Calculated properties

Formula; Space group; Theory; Result; expt.
Sr3BiAlO6; P21/c; DFT (r2SCAN); "electrons per atom (filled shells, O 2p) 5.2; band centre from the valence band top (filled shells, O 2p) -2.79 eV"; -
AgF6K2Rh; Fm-3m, cubic; DFT (r2SCAN); "electrons per atom (filled shells, F 2p) 5.7; band centre from the valence band top (filled shells, F 2p) -4.38 eV"; -
BaSrGe2; Pmc21; DFT (r2SCAN); formation energy -0.69 eV/atom; -
Bi7F11O5; C2, monoclinic; r²SCAN+D3; "lattice constant a 13.485 Å; lattice constant b 5.493 Å; lattice constant c 9.146 Å; cell angle β 95.68 degrees"; a = 13.524, b = 5.529, c = 9.189 Å (293 K, powder X-ray diffraction, on the paper's own axes)